First-principles data

We ran anisotropic Eliashberg theory in PBEsol on TiAl3-type NbGa$_3$ and found that its superconducting temperature by anisotropic Eliashberg theory is 0.0 K.

When Tl$_2$Cu$_2$SnSe$_4$ [C222] is calculated with HSE06, the theoretical band gap is 1.28 eV.

We ran WC on A15 V3Pt [Pm-3n] and found that its theoretical band gap is 0.00 eV. Experiment gives it a band gap of 0 eV (a metal, no gap).

We ran PBE on a neutral vacant Co site in C15 HfCo$_2$ [Fd$\bar{3}$m] (24-atom host supercell) and found that its density of states within about 0.4 eV of the Fermi level is 1.277 states/eV per atom, its spin polarisation near the Fermi level is -31.65 %, its net spin moment of the cell is 8.939 μB and its largest spin moment on one atom is 0.781 μB.

When Ce2Pd6Cu11 [R-3m] is calculated with PBE, the density is 9.32 g/cm³, the energy above competing phases is 49 meV/atom, the cohesive energy is 3.97 eV/atom and the states at Fermi level is 0.88 per eV per atom.

We ran r²SCAN on Co$_2$GeO$_6$ [C2/m] and found that its largest atomic moment is 0.69 μB, its magnetisation is 0.00 T and its lead of parallel spins over the best other order is -17.9 meV per magnetic atom.

We ran HSE06 on LiNbO$_2$F$_2$ [I$\bar{4}$m2] and found that its theoretical band gap is 3.15 eV.

We ran r2SCAN+rVV10 on GeSiAs$_2$ [P6$_3$/mmc] and found that its formation energy is -0.06 eV/atom.

We ran PBE on 2H delafossite CuInO$_2$ (applied [11$\bar{2}$0]–[0001] shear of +2.4%) and found that its theoretical smallest direct gap is 0.589 eV.

When RuPdP$_4$ [P2$_1$] is calculated with r2SCAN+rVV10, the magnetic moment is 0.00 μB/atom.

When BaPtS$_2$ [Cmcm] is calculated with r2SCAN+rVV10, the density is 6.47 g/cm³ and the cohesive energy is 5.04 eV/atom.

When Li2TaNbO6 [R3] (-1.6% biaxial strain in the (0001) plane) is calculated with PBEsol, the hole mass (harmonic mean over directions) is 1.986 m_e, the energy relative to the unstrained cell is 4.187 meV/atom and the mean in-plane stress, positive in tension is -3.869 GPa.

We ran r²SCAN on Sc$_3$Zr$_2$In$_3$ [P6$_3$/mcm] and found that its volume is 23.8 Å³/atom.

We ran WC on rock-salt BaSe (external pressure of 6 GPa) and found that its theoretical smallest direct gap is 1.704 eV. Measurements on BaSe (NaCl structure, Fm-3m) at ambient pressure find a smallest direct gap of 3.66 eV (2 K, at X).

When NaAgAs$_2$Te$_4$ [C2/m] is calculated with r2SCAN, of the electrons alone, at long wavelengths, the birefringence is 1.794 and the refractive index is 4.540.

We ran r²SCAN on rock-salt TiC [Fm$\bar{3}$m] ((001)-plane biaxial strain: +2.4%) and found that its density of states within about 0.2 eV of the Fermi level is 0.132 states/eV per atom, its Drude plasma energy (mean over directions) is 3.701 eV, its Drude plasma energy (in the basal plane) is 3.710 eV, its Drude plasma energy (along c) is 3.682 eV, its resistivity times mean free path, ρλ (mean over directions) is 24.72 10⁻¹⁶ Ω m² and its resistivity times mean free path, ρλ (in the basal plane) is 24.92 10⁻¹⁶ Ω m².